Formula  Symmetry  System  Functional  Remark  Result  experiment
Na₂ScInBr₆  R3  -  r2SCAN+rVV10  -  electron mass (in the ab plane) 4.3 m_e; electron mass (along c) 3.4 m_e  -
Ag₂Zn₂Mo₃O₁₂  P1  -  r2SCAN shifted to the HSE06 gap  -  refractive index at long wavelengths 2.08; electronic permittivity 4.33; refractive index at 589 nm 2.15; birefringence at long wavelengths 0.033; birefringence at 589 nm 0.040; Abbe number 22  -
AlInP₂(112) [zincblende (110)]/SiGe(110) heterojunction, coincidence cell 2  -  -  r2SCAN+rVV10 with HSE06 band edges  not checked against measurements  valence offset (film less substrate) -1.00 eV  -
ordered Ta₀.₅Nb₀.₅PtPd₄  C2/m  ε_[100] = +4.5%, uniaxial  vdW-DF-cx  -  density of states within about 0.4 eV of the Fermi level 0.628 states/eV per atom  -
Ba2BiInS5  Cmc21  -  r2SCAN+rVV10  -  bulk over shear modulus 1.97; longitudinal sound speed 3.87 km/s; transverse sound speed 2.13 km/s; mean sound speed 2.37 km/s; Debye temperature 235 K; minimum lattice thermal conductivity 0.50 W/(m K)  -
HfS₂  P6₃/mmc  Hf-site Ce (Ce_Hf)  r2SCAN+rVV10 with HSE06 band edges  -  emission width at 300 K (hole capture at charge -1) 0.30 eV  -
MnCoRhGa  F-43m  -  r2SCAN meta-GGA  -  magnetic moment 0.00 μB/atom  MnCoRhGa (alloy, Fm-3m): saturation moment per atom = 0.8475 μB (5 K, SQUID magnetometry)
Ti₂Cr₃Mn  R3̄m  -  r2SCAN meta-GGA  -  Neel temperature 203 K; mean field temperature 243 K; Curie Weiss temperature -173 K; magnon bandwidth 95 meV; fastest magnon speed 47 km/s; slowest magnon speed 35 km/s  -